First-principles data

| Compound | Symmetry | Case | Theory | Remark | Result | expt. |
|---|---|---|---|---|---|---|
| In2ThBr6 | C2/c | - | HSE06 hybrid DFT | - | theoretical Eg 3.5 eV | - |
| PbSn3O4 | Amm2 | nanosheet, N = 2 layers | PBE+D3(BJ) | - | energy of cleavage 0.6 J/m2 | - |
| CoPdBiAs | Pmm2 | - | r2SCAN meta-GGA | - | cell volume per atom 18 Å³/atom | - |
| PbAl2ZrO6 | I-42m | under 10 GPa | DFT (PBEsol) | - | theoretical direct gap Eg,dir 2.724 eV | - |
| calcium cyanamide | R-3m | using the CdCN2 cell parameters | PET-OMAD-S (machine-learned potential) | - | softest optical mode frequency at q = 0 (negative if unstable) 281.2 cm^-1 | - |
| Si: silicon with 1 C, 2 N and 1 H added, and 1 Si removed, in charge state +1, structure 3fce0d | - | - | r2SCAN meta-GGA | - | energy relative to the starting structure -2.99 eV | - |
| rubidium pentasulfide | C2 | - | r²SCAN+rVV10 | - | E_f -0.7 eV per atom | - |
| BeCN2 | I-4m2 | gap: HSE06, wavelength: 589, thickness: 500 | r²SCAN with independent particles and HSE06's gap, where absorption reaches 1 per μm | by direct transitions alone, 0.98 eV above the indirect gap | photon energy at which the absorption coefficient reaches 1 μm⁻¹ 5.89 eV | - |
| Al2Ge | I4/mcm | using the Hf2Ge cell parameters | DFT (PBEsol) | - | average nearest-neighbor distance 2.700 Å; ⟨d⟩ from the Al site to its 15 NNs 3.181 Å | - |
| C15 Laves phase BaPd2 | Fd-3m | - | PET-OMAD-S (machine-learned potential) | without LO-TO splitting | maximum zone-center phonon frequency (no LO-TO splitting) 192 cm^-1 | - |
| hcp nickel | - | +3% equibiaxial strain in (0001) | EAM (force field) | - | softest optical mode frequency at q = 0 (negative if unstable) 153.7 cm^-1 | - |
| BaGeP2S6 | P2_1 | - | r²SCAN+rVV10 | without LO-TO splitting | maximum zone-center phonon frequency (no LO-TO splitting) 614 cm^-1 | - |
| KF | Fm-3m | - | DD-r²SCANH | - | theoretical Eg 12.2 eV | band gap 10.9 eV (rocksalt, 80 K, direct, Γ15(3/2)-Γ1 interband threshold, optical absorption) |
| t-tellurium | - | -2.4% equibiaxial strain in (0001) | PET-OMat-S+D3(BJ) (machine-learned potential) | - | strain energy per atom 0.982 meV/atom; half-trace of the in-plane stress tensor (compression negative) -0.220 GPa | - |
| D022 titanium trialuminide | I4/mmm | +1.6% axial strain in the [001] direction | DFT-LDA | - | density of states within about 0.2 eV of the Fermi energy 0.394 states/eV per atom; average vF 4.978 10⁵ m/s; strain energy per atom 2.627 meV/atom; uniaxial stress (tension positive) 3.646 GPa | - |
| KNaV2O6 | C2/c | - | r²SCAN+U | - | magnetic moment per atom 0.0 μB per atom | - |
| scandium fluoride | P6_3/mmc | NM calculation | r²SCAN+rVV10 | - | cell volume per atom 15 Å³/atom | ScF3 (Pm-3m): volume 16.15 Å³/atom (300 K, diffraction) |
| Li4NCl | R-3m | - | DD-r²SCANH | - | theoretical Eg 3.9 eV | - |
| Ag2OsBr6 | R-3 | - | r2SCAN meta-GGA | - | E_f -0.3 eV per atom | - |
| TiNb4In | P-3m1 | - | a learned potential, on a structure that the potential relaxed and DFT didn't | - | volume after relaxation with a machine-learning interatomic potential instead of DFT 18.09 Å³/atom; MLFF formation energy E_form of the MLFF-optimised structure without DFT re-optimisation -0.019 eV per atom; MLIP energy above competing phases (MLIP-relaxed structure, no DFT relaxation) 70 meV/atom | - |
| B2 RhAl | Pm-3m | - | DFT (PBEsol) | - | C44 120.3 GPa; Poisson's ratio (Hill) 0.297; polycrystalline P-wave velocity 6.496 km s⁻¹; polycrystalline shear wave velocity 3.490 km s⁻¹; θD^el 491.7 K | - |
| Ca2MgSb2 | P-3m1 | - | r²SCAN+rVV10 | - | magnetic moment per atom 0.0 μB per atom | - |
| ZrSiC2 | P3m1 | - | DFT (PBEsol) | - | cell volume per atom 13 Å³/atom | - |
| Ti4C3N | R-3m | neutral Ti vacancy (next to 3 C and 3 N), 32-atom cell, from the pure elements | r2SCAN meta-GGA | doubtful: it includes the strain energy of another functional's geometry | formation energy E_f 7.0 eV | - |
| LaRh3B2 | P6/mmm | (10-12) surface plane | r2SCAN meta-GGA | - | specific surface energy 1.6 J/m2 | - |
| BaHSI | P6_3mc | - | r2SCAN meta-GGA | - | high-frequency dielectric constant 3.32 | - |
| L21 Ni2ZrIn | - | - | r2SCAN meta-GGA | - | theoretical density 8.72 g/cm3; E_coh per atom 4.79 eV per atom; N(EF) 0.80 per eV per atom | - |
| Ta2ReTe2 | I4/mmm | - | r²SCAN+rVV10, from the Fermi surface | - | mean plasma energy ħω_p 4.25 eV | - |
| rock-salt magnesium sulfide | - | -1% equibiaxial strain in (001) | DFT (PBEsol) | - | cell volume per atom 17 Å³/atom | unstrained MgS (Fm-3m): volume 17.61 Å³/atom (diffraction) |
| KSi2N3 | Cc | - | a calculation of effective masses (r²SCAN on HSE06's structure, without spin-orbit coupling) | - | average effective mass of holes with the r²SCAN functional 2.02 m_0; m*_DOS,e 0.85 m_0; electron effective mass in the lightest direction 0.38 m_0; largest principal value of the conduction-band effective mass tensor 1.74 m_0; CB to CB+1 separation ΔE at the CBM k-point 1.85 eV; density of states effective mass of holes mdh 3.84 m_0 | - |
| AgBi2 | I4/mcm | - | r²SCAN+rVV10 | - | theoretical density 11.16 g/cm3; E_compound − E_competing phases 147 meV/atom; E_coh per atom 2.61 eV per atom; N(EF) 0.39 per eV per atom | - |
| LiCuS | Cmme | - | HSE06 hybrid DFT | - | theoretical direct band gap 3.01 eV | - |